We ran DFT (r2SCAN) on CsBi2CuS4 in Cmcm and found that its ΔH_f is -0.65 eV/atom. We ran optB86b-vdW on 1T'-tantalum ditelluride and found that its ΔH_f is -0.35 eV/atom. When CaCuP in P63/mmc is calculated with DFT (r2SCAN), the ΔH_f is -1.00 eV/atom. We ran DFT (r2SCAN) on LaZn13 in Fm-3c and found that its ΔH_f is -0.25 eV/atom. In experiments on LaZn13 (Fm-3c), the formation enthalpy is -277 kJ/mol (at 298 K, by solution calorimetry in tin). When Li3Ni2RuO6 in C2/m is calculated with hybrid DFT (HSE06), the ΔH_f is -1.61 eV/atom. When Rb2Pd3Se4 in Fmmm is calculated with DFT (r2SCAN), the ΔH_f is -0.83 eV/atom. We ran DFT-PBE on sodium tetrachloroberyllate (Na2BeCl4) in Fd-3m and found that its ΔH_f is -1.64 eV/atom. As measured, Na2BeCl4 (phase not stated) has a formation enthalpy of -1324.2 kJ/mol (298 K). When Ga6Te2SSe3 in P321 is calculated with revPBE+D3(BJ) (remark: doubtful: it includes the strain energy of another functional's geometry), the ΔH_f is -0.49 eV/atom. When Bi2Hg3S2Cl8 in C2/m is calculated with r2SCAN+rVV10, the ΔH_f is -0.94 eV/atom. We ran r2SCAN+U on Ba3Fe3O7 in P4/mmm and found that its ΔH_f is -2.25 eV/atom. When TiCoIr2 in P4mm is calculated with PET-OMat-S (machine-learned potential), the ΔH_f is -0.22 eV/atom. We ran r2SCAN+U on Cs2KMoF6 in Fm-3m and found that its ΔH_f is -3.04 eV/atom. We ran DFT-PBE on calcium hexaboride (CaB6) in Pm-3m and found that its ΔH_f is -0.41 eV/atom. Experimentally, it has a formation enthalpy of -28.6 kcal/mol (298 K). When TaCo3B2 in Cmmm (no spin) is calculated with DFT-PBE, the ΔH_f is -0.47 eV/atom. We ran DFT (r2SCAN) on TaMoN2 in Imm2 and found that its ΔH_f is -0.89 eV/atom. When CuIn2 in Fm-3m is calculated with DFT-PBEsol, the ΔH_f is -0.03 eV/atom. When WOBr2Cl2 in C2/m is calculated with r2SCAN+D4, the ΔH_f is -1.21 eV/atom. When FeO(OH) in P213 is calculated with DFT (r2SCAN), the ΔH_f is -1.33 eV/atom. As measured, FeO(OH) (goethite (α), Pnma) has a formation enthalpy of -559.3 kJ/mol, or -1.449 eV/atom (298 K). We ran PET-OMat-S (machine-learned potential) on TiWCo6 in P-6m2 and found that its ΔH_f is -0.19 eV/atom. We ran DFT (r2SCAN) on Na9Sr3Ni3MoF24 in P1 and found that its ΔH_f is -3.05 eV/atom. We ran DFT (r2SCAN) on Ca2CuH5 in I4mm and found that its ΔH_f is -0.47 eV/atom. We ran hybrid DFT (HSE06) on ZnSnP2 in Pmc21 and found that its ΔH_f is -0.25 eV/atom. In experiments on ZnSnP2 (I-42d), the formation enthalpy is -0.224 eV/atom. We ran r2SCAN+U on manganese difluoride (MnF2) in Fd-3m and found that its ΔH_f is -2.72 eV/atom. Experiment gives MnF2 (P42/mnm) a formation enthalpy of -189 kcal/mol, or -2.73 eV/atom (single crystal, 298 K). When KCuSe in I4/m is calculated with DFT (r2SCAN), the ΔH_f is -0.79 eV/atom.